Computed values

crystal & space group & functional & spin magnetization [T] & experiment \\
\hline
CrTiSe4 & P2/m & r²SCAN + spin-orbit coupling & 0.21 & - \\
CrMn2Ru & Fm-3m & r²SCAN + spin-orbit coupling & 0.86 & - \\
Rb₂CuClF₃ & Aea2 & r²SCAN + spin-orbit coupling & 0.08 & - \\
Hf₅CoZn₄ & P4/mmm & r²SCAN + spin-orbit coupling & 0.09 & - \\
Co3Cu & R-3m & r²SCAN + spin-orbit coupling & 1.42 & - \\
MnNi₅ & Cmmm & r²SCAN + spin-orbit coupling & 1.24 & - \\
V2Ni3Ge & P63/mmc & r²SCAN + spin-orbit coupling & 0.65 & - \\
Co₂Rh₃ & C2/m & r²SCAN + spin-orbit coupling & 1.13 & - \\
Co₃Pd₅ & Cmmm & r²SCAN + spin-orbit coupling & 0.83 & - \\
YV2Fe5Co5 & Imm2 & r²SCAN + spin-orbit coupling & 1.18 & - \\
Sc₆FeSn₂ & P-62m & r²SCAN + spin-orbit coupling & 0.06 & - \\
CsAgV2Cl8 & P-3 & r²SCAN + spin-orbit coupling & 0.14 & - \\
LaCo₆Zn₆ & Immm & r²SCAN + spin-orbit coupling & 0.55 & - \\
Zr₃Co₈Cu & R3m & r²SCAN + spin-orbit coupling & 0.70 & - \\
NiPt & R-3m & r²SCAN + spin-orbit coupling & 0.48 & Ni0.5Pt0.5 (alloy, Fm-3m): saturation moment per atom = 0.22 μB (average moment per atom) \\
CoRhPt₆ & P4/mmm & r²SCAN + spin-orbit coupling & 0.54 & - \\
MnPd₅P & P4/mmm & r²SCAN + spin-orbit coupling & 0.52 & saturation moment per atom = 0.5714 μB (anti-CeCoIn5-type tetragonal, powder, 2 K, isothermal magnetization) \\
Co₇Ge₃ & C2/m & r²SCAN + spin-orbit coupling & 1.01 & - \\
CrMnNi₁₄ & P4/mmm & r²SCAN + spin-orbit coupling & 1.08 & - \\
Fe(NO₃)₃·5H₂O & P-1 & r²SCAN + spin-orbit coupling & 0.23 & - \\
Pd₄Pt₅ & Immm & r²SCAN + spin-orbit coupling & 0.24 & - \\
half-Heusler MnAuSn & - & r²SCAN + spin-orbit coupling & 0.76 & saturation moment per atom = 1.267 μB (saturation magnetisation) \\
SrFeAl₃ & Pm-3m & r²SCAN + spin-orbit coupling & 0.11 & - \\
Ti4V9 & R-3m & r²SCAN + spin-orbit coupling & 0.17 & - \\
MnFe₁₄Ge & Cmmm & r²SCAN + spin-orbit coupling & 2.41 & - \\
MnRh₄Ir & Cmmm & r²SCAN + spin-orbit coupling & 0.28 & - \\
VRhIrPt & Pmmm & r²SCAN + spin-orbit coupling & 0.12 & - \\
Mn2As3 & C2/m & r²SCAN + spin-orbit coupling & 0.78 & - \\
FeB & I41/amd & r²SCAN + spin-orbit coupling & 1.53 & FeB (Pnma): saturation moment per atom = 0.56 μB (extrapolated to 0 K) \\
Cr₃Mn & P4/mmm & r²SCAN + spin-orbit coupling & 0.19 & - \\
ZrTiCo₁₁ & Imm2 & r²SCAN + spin-orbit coupling & 1.31 & - \\
HfCoNi₂ & P4/mmm & r²SCAN + spin-orbit coupling & 0.19 & - \\